{"formula": "Na3BN2", "sg": "P4_2/mnm, no. 136", "xc": "r2SCAN", "crystallographic density Dx [g/cm^3]": 2.17, "energy relative to the most stable decomposition products [meV per atom]": 26, "energy of cohesion [eV atom⁻¹]": 3.79, "experiment": "Na3BN2 (monoclinic, P21/c): density 2.1 g/cm³"}
{"formula": "thortveitite-type indium disilicate", "case": "gap: HSE06, wavelength: 589, thickness: 500", "xc": "r2SCAN with independent particles and HSE06's gap", "ε∞ (IPA)": 3.02}
{"formula": "LiRh", "sg": "P-6m2, no. 187", "xc": "r2SCAN", "crystallographic density Dx [g/cm^3]": 6.95, "energy of cohesion [eV atom⁻¹]": 3.68, "N(EF) [per eV per atom]": 0.54}
{"formula": "Ba4AlSi3", "sg": "Pmc21", "xc": "r2SCAN", "maximum local moment m_max [μ_B]": 0.04, "magnetization [T]": 0.02, "absolute DOS spin polarization at EF [%]": 20}
{"formula": "NiCuSn2", "sg": "P-3m1", "xc": "r2SCAN", "atomic volume [A^3/atom]": 17.7}
{"formula": "NaCl-type strontium telluride", "xc": "PBE0@PBE", "calculated min. direct gap [eV]": 3.940, "experiment": "smallest direct gap 3.6 eV (optical spectroscopy)"}
{"formula": "Cs2CrCl4 (cesium tetrachlorochromate(II))", "sg": "I4_1md, no. 109", "xc": "PBE", "crystallographic density Dx [g/cm^3]": 3.11, "energy relative to the most stable decomposition products [meV per atom]": 208, "energy of cohesion [eV atom⁻¹]": 3.06}
{"formula": "ScAlO3 (scandium aluminate)", "sg": "Imma, no. 74", "xc": "MACE-MPA-0 (machine-learned potential)", "lowest optical phonon frequency at Γ (imaginary shown as negative) [cm-1]": -67.28}
{"formula": "Ca2SnO4 (calcium orthostannate)", "sg": "Pbam, no. 55", "xc": "r2SCAN", "crystallographic density Dx [g/cm^3]": 4.79, "energy relative to the most stable decomposition products [meV per atom]": -26, "energy of cohesion [eV atom⁻¹]": 5.42}
{"formula": "chalcopyrite silver gallium telluride", "xc": "LDA", "atomic volume [A^3/atom]": 28.7, "experiment": "volume 29.51 Å³/atom (diffraction)"}
{"formula": "CsCl-type cobalt aluminide", "xc": "r2SCAN", "E_form [eV atom⁻¹]": -0.54, "experiment": "formation enthalpy -26.4 kcal/mol, or -0.572 eV/atom (298 K)"}
{"formula": "ScHfTaO6", "sg": "Cc", "xc": "PBE", "crystallographic density Dx [g/cm^3]": 6.68, "energy of cohesion [eV atom⁻¹]": 7.42}
{"formula": "TaNiAl", "sg": "Cmcm, no. 63", "xc": "r2SCAN", "E_form [eV atom⁻¹]": -0.49}
{"formula": "SrIBr", "sg": "Pbcm", "xc": "r2SCAN+rVV10", "atomic volume [A^3/atom]": 35.6}
{"formula": "ScMoSi", "sg": "P4/nmm, no. 129", "xc": "PBEsol", "crystallographic density Dx [g/cm^3]": 5.56, "N(EF) [per eV per atom]": 0.71}
{"formula": "Li2GeVO5", "sg": "P4/nmm, no. 129", "xc": "PBEsol", "maximum local moment m_max [μ_B]": 0.66, "magnetization [T]": 0.00, "FM stabilisation energy against the most favourable competing order [meV per magnetic atom]": -1}
{"formula": "ZB gallium arsenide", "xc": "PET-OMAD-S (machine-learned potential)", "longitudinal acoustic velocity (polycrystalline average) [km s⁻¹]": 4.638, "vt (polycrystal) [km s⁻¹]": 2.664, "elastic-constant Debye temperature TD [K]": 311.1, "experiment": "longitudinal speed of sound 5.24 km/s, transverse speed of sound 3.35 km/s (single crystal, 300 K, piezoelectrically active shear mode), Debye temperature 345 K (cubic, 300 K)"}
{"formula": "V", "sg": "Im-3m", "case": "at 12 GPa", "xc": "LDA", "atomic volume [A^3/atom]": 12.0, "experiment": "V (Im-3m) at ambient pressure: volume 13.88 Å³/atom (diffraction)"}
{"formula": "TiMoC", "sg": "P3m1, no. 156", "xc": "r2SCAN", "E_form [eV atom⁻¹]": -0.56}
{"formula": "KNaTeS2", "sg": "Cmc21", "xc": "r2SCAN+rVV10", "crystallographic density Dx [g/cm^3]": 3.24, "energy of cohesion [eV atom⁻¹]": 3.02}
{"formula": "Ir4SnSi2", "sg": "I4/mcm, no. 140", "xc": "r2SCAN", "calculated band-gap energy [eV]": 0.00}
{"formula": "L10 AuCu", "sg": "P4/mmm, no. 123", "xc": "PBE", "calculated band-gap energy [eV]": 0.00}
{"formula": "CdHfTeO6", "sg": "P-31c, no. 163", "xc": "r2SCANh", "calculated band-gap energy [eV]": 4.36}
{"formula": "LiMoO2", "sg": "Fd-3m", "xc": "r2SCAN+U", "magnetic moment [μ_B/atom]": 0.00}
{"formula": "MgZnO2", "sg": "P4/mmm, no. 123", "case": "+2.4% biaxial strain in the (001) plane, other dimensions held", "xc": "MS2", "directional harmonic mean hole mass ⟨1/mh*⟩⁻¹ [m₀]": 0.751, "E(ε) − E(0) [meV per atom]": 11.91, "avg. in-plane stress (+ = tension) [GPa]": 7.566}
{"formula": "CsTaS5", "sg": "P2_1, no. 4", "xc": "r2SCAN+rVV10", "crystallographic density Dx [g/cm^3]": 3.80, "energy of cohesion [eV atom⁻¹]": 4.36}
{"formula": "chalcopyrite BeCN2(1 1 0) surface", "xc": "r2SCAN", "γ_surf [J/m^2]": 1.82}
{"formula": "YBi(AsO4)2", "sg": "I-4m2, no. 119", "xc": "HSE06", "magnetic moment [μ_B/atom]": 0.00}
{"formula": "LiLuGe", "sg": "P63mc", "xc": "r2SCAN", "E_form [eV atom⁻¹]": -0.73}
{"formula": "Li2AgAl2", "sg": "R-3m, no. 166", "xc": "phonons alone in r2SCAN, at 300 K", "electron mean free path λ at room temperature (r2SCAN) [nm]": 25.1}
{"formula": "Ag6O", "sg": "P-3m1, no. 164", "xc": "r2SCAN+rVV10", "width of the hyperbolic energy window [eV]": 0.00, "chroma": 20, "CIELAB lightness": 89, "a* (CIE 1976 L*a*b*)": -4, "colour coordinate b*": 19, "minimum plasma energy over polarizations [eV]": 4.56}
{"formula": "ZrPd2Zn", "sg": "Fm-3m, no. 225", "xc": "PBE", "shear elastic modulus [GPa]": 23, "tensile modulus [GPa]": 65}